Calculated properties

Formula, Symmetry, System, Theory, Result, observed
hcp Cd, -, -, DFT (r2SCAN), volume per atom 22.0 Å^3/atom, volume = 21.59 Å³/atom (diffraction)
HfNiSi, F-43m, -, DFT-PBEsol, ΔHf -0.86 eV/atom, -
LiGeBr3, "R3c, rhombohedral", -, DFT (r2SCAN), "maximum longitudinal piezoelectric constant e33 0.61 C m⁻²; maximum longitudinal piezoelectric strain coefficient 42.1 pC/N; g33,max 430.3 mV m/N; largest shear piezoelectric strain constant 71.5 pC/N; hydrostatic piezoelectric coefficient dh 45.0 pC/N; max. k_t² 24.0 %", -
ordered ZrSn0.5Si0.5O4, "Pmmm, orthorhombic", -, SevenNet-0 (machine-learned potential), wavenumber of the lowest-lying optical phonon at the Brillouin zone centre (negative if imaginary) -197.9 cm^-1, -
WAl2, "Fm-3m, cubic", -, DFT (r2SCAN), average DOS within approximately ±0.2 eV of the Fermi level 1.007 states/eV per atom; average Fermi velocity 4.197 10⁵ m/s, -
Li2PdO2, "Immm, orthorhombic", -, hybrid DFT (HSE06), calculated smallest direct gap 3.75 eV, -
ZrTiTe, "P4/nmm, tetragonal", -, r2SCAN+D4, volumetric mass density 6.28 g/cm³; DOS at the Fermi level 0.48 per eV per atom, -
TaGa4, "Im-3m, cubic", -, DFT-PBEsol, volumetric mass density 7.13 g/cm³; DOS at the Fermi level 0.90 per eV per atom, -
AlCl3, "R-3c, rhombohedral", -, DFT-PBE, calculated Eg 3.15 eV, -
InGaNAs, "R3m, rhombohedral", -, PET-OMat-S (machine-learned potential), wavenumber of the lowest-lying optical phonon at the Brillouin zone centre (negative if imaginary) 70.13 cm^-1, -
Pd2AuAgSn, "P3m1, trigonal", cell parameters taken from Pd2AuInSn, r2SCAN+SOC, average DOS within approximately ±0.2 eV of the Fermi level 0.394 states/eV per atom, -
NaMn2HO2, "Cmc2_1, orthorhombic", -, DFT (r2SCAN), maximum altermagnetic spin splitting 0.26 eV; mean altermagnetic band splitting 0.038 eV; altermagnetic (AM) stabilisation energy ΔE = min(E_non-AM) − min(EAM) 3.0 meV per magnetic atom, -